Calculated properties

LaScGe (space group I4/mmm) was studied in DFT-r2SCAN, where its log moment slope with log volume equals 0.14 and its hydrostatic bulk modulus equals 64.6 GPa.

Within PBEsol+D3, the (010) ordered HgSe<sub>0.5</sub>Te<sub>0.5</sub> surface (space group Pmn2<sub>1</sub>) (9.0 Å thick film) is found to have a surface ionization energy of 5.00 eV.

RbBeBr<sub>2</sub>Cl (space group Cmc2<sub>1</sub>) was studied in DFT-r2SCAN, where its mean electronic relative permittivity equals 2.622 and its long-wavelength refractive index (mean over directions) equals 1.619.

Ca<sub>8</sub>ZnSn<sub>2</sub> (space group C2/m) was studied in DFT-r2SCAN, where its volume equals 32.6 Å³ per atom.

Within r2SCAN+U, Na2LiCrF6 (space group P21/c) is found to have an electron mass (along b) of 9.4 m_e, an electron mass (at 9° from c) of 16 m_e and an electron mass (at 9° from the normal to the bc plane) of 20 m_e.

A vacant Cu site (Va<sub>Cu</sub>) in Cu<sub>2</sub>HgSiTe<sub>2</sub>Se<sub>2</sub> (space group C2) (growth conditions giving the lowest defect formation energy) was studied in r2SCAN+rVV10 with HSE06 band edges, where its formation energy with Fermi level at valence band top (charge 0) equals 0.47 eV and its formation energy with Fermi level at valence band top (charge -1) equals 0.49 eV.

Pb2CdSnSe4 (space group R3m) (+1.6% uniaxial strain along [0001], other dimensions held) was studied in MACE-MPA-0 (machine-learned potential), where its energy relative to the unstrained cell equals 1.471 meV/atom and its uniaxial stress, positive in tension equals 1.060 GPa.

Experimentally, CrAu4 (Au4X structure, I4/m) has an ordered moment of 3.2 μB (for Cr, literature magnetic measurement). CrAu<sub>4</sub> (space group I4/m) (++− spin pattern) was studied in DFT-r2SCAN, where its density of states within about 0.4 eV of the Fermi level equals 0.387 states/eV per atom, its spin polarisation near the Fermi level equals 8.25 %, its largest spin moment on one atom equals 3.805 μB and its energy relative to the parallel start equals -26.17 meV per Cr atom.

LiSrLa<sub>3</sub>FeO<sub>8</sub> (space group Amm2) was studied in DFT-HSE06, where its theoretical band gap equals 3.18 eV.

LiZr3Pd2N (space group Pmma) was studied in DFT-r2SCAN, where its volume equals 16.7 Å³ per atom.

AgHg<sub>2</sub>NpO<sub>6</sub> (space group P-1) was studied in r2SCAN+rVV10 shifted to the HSE06 gap, where its refractive index at long wavelengths equals 2.40, its electronic permittivity equals 5.78, its refractive index at 589 nm equals 2.54, its birefringence at long wavelengths equals 0.364, its birefringence at 589 nm equals 0.465 and its onset of direct absorption at 1 per μm equals 1.87 eV.

CrFeP (space group Pnma) was studied in DFT-r2SCAN, where its largest spin moment within a sphere equals 2.64 μB and its best other order less best altermagnet equals -113 meV per magnetic atom.

Mg on the Sc site (Mg<sub>Sc</sub>) in BiScS<sub>3</sub> (space group P2<sub>1</sub>/m) was studied in DD-RSH-CAM (remark: further charges may be stable), where its transition level above valence band (+1/-1) equals 0.08 eV and its transition level below conduction band (+1/-1) equals 1.94 eV.

Zr on Pr's site in Pr2O2Te (space group I4/mmm) was studied in r2SCAN with HSE06 band edges (remark: further charges may be stable; 4f levels left out), where its transition level above valence band (+1/0) equals 1.61 eV and its transition level below conduction band (+1/0) equals 0.75 eV.

Within DFT-r2SCAN, In<sub>2</sub>SiO<sub>5</sub> (space group Pnnm) is found to have a mean Bader basin volume (In) of 12.5 Å³, a mean Bader basin volume (Si) of 2.9 Å³ and a mean Bader basin volume (O) of 15.9 Å³.

Within SCAN+rVV10, Au<sub>4</sub>AgCuAl<sub>2</sub> (space group R-3m) (remark: doubtful: it includes the strain energy of another functional's geometry) is found to have a formation energy of -0.35 eV per atom.

V9Nb2 (space group C2/m) was studied in PET-MAD-S 1.6 (machine-learned potential), where its volume equals 14.4 Å³ per atom.

Within r2SCAN shifted to the HSE06 gap + spin-orbit coupling, BaPoTeO<sub>6</sub> (space group P312) is found to have a refractive index at long wavelengths of 2.03, an electronic permittivity of 4.11, a refractive index at 589 nm of 2.11, a birefringence at long wavelengths of 0.154, a birefringence at 589 nm of 0.171 and a Abbe number of 16.

Within DFT-r2SCAN, ZrRh<sub>3</sub>/GaN(10-10) is found to have an interface energy of 1.48 J/m².

Within r2SCAN+rVV10, K<sub>3</sub>PmEr<sub>2</sub>Te<sub>6</sub> (space group C2/m) is found to have an electron density of states mass of 1.4 m_e, an effective density of conduction states at 300 K of 4e+19 per cm³, a distance to the next conduction band of 0.22 eV, a hole mass of 0.52 m_e, a hole density of states mass of 0.98 m_e and an effective density of valence states at 300 K of 2.5e+19 per cm³.

Within DFT-r2SCAN, Li<sub>4</sub>RhIn (space group P2<sub>1</sub>/m) is found to have a formation energy of -0.26 eV per atom.

BeRe2O8 (space group P-3m1) was studied in r2SCAN+rVV10, where its energy above hull equals 35 meV/atom, its cohesive energy equals 5.74 eV/atom, its density equals 5.67 g/cm³ and its formation energy with spin-orbit coupling equals -1.850 eV/atom.

Within DFT-r2SCAN, Y<sub>5</sub>AsS<sub>4</sub> (space group Immm) is found to have a plasma frequency of 5.60 eV, a rms Fermi velocity of 7.98 ×10⁵ m/s, a resistivity times mean free path of 13.1 ×10⁻¹⁶ Ω m², a lowest plasma frequency of 5.05 eV, a highest plasma frequency of 6.16 eV and a resistivity times mean free path along best axis of 11.2 ×10⁻¹⁶ Ω m².

B on Ge's site next to C on Ge's site in diamond-cubic Ge (space group Fd-3m) was studied in DFT-r2SCAN, where its lowest energy found relative to the nearest pair (charge -1, 4.01 Å apart) equals -0.27 eV, its lowest energy found relative to the nearest pair (charge -1, 4.71 Å apart) equals -0.45 eV and its lowest energy found relative to the nearest pair (charge -1, 5.68 Å apart) equals -0.41 eV.

Within DFT-PBEsol, YCu<sub>2</sub>P<sub>2</sub> (space group P-3m1) is found to have a bulk modulus of 117 GPa.

Within DFT-r2SCAN, Ca<sub>2</sub>Au<sub>7</sub>Al<sub>12</sub> (space group P-3) is found to have a states at the Fermi level of 0.34 per eV per atom.

Within r2SCAN+rVV10 with HSE06 band edges, a Nb<sub>3</sub>Au(111) contact to GaGeTe(0001) (remark: this method failed a lab check: a barrier's change between two metals on one substrate) is found to have an electron barrier of 0.81 eV and a hole barrier of -0.01 eV.

CaNi<sub>3</sub>Ge<sub>2</sub> (space group P6<sub>3</sub>/mmc) was studied in DFT-r2SCAN, where its volume equals 15.5 Å³ per atom.

BiCrGeO<sub>6</sub> (space group P4<sub>2</sub>nm) was studied in r2SCAN+U, where its magnetic moment equals 0.00 μB per atom.

A two-dimensional crystal of ordered PdTeSe<sub>0.5</sub>S<sub>0.5</sub> was studied in DFT (LDA) (remark: doubtful), where its work function equals 6.18 eV.

Cs<sub>2</sub>Ge<sub>4</sub>O<sub>9</sub> (space group P2<sub>1</sub>2<sub>1</sub>2<sub>1</sub>) was studied in r2SCAN0, where its electronic permittivity equals 2.71, its lowest optical vibration at Γ equals -44 cm⁻¹ and its highest vibration at Γ, with the longitudinal shift equals 983 cm⁻¹.

Cu<sub>2</sub>AlBS<sub>4</sub> (space group I-4) was studied in DFT-r2SCAN, where its Frohlich mass (hole) equals 1.3 m_e and its Frohlich mass (electron) equals 0.48 m_e.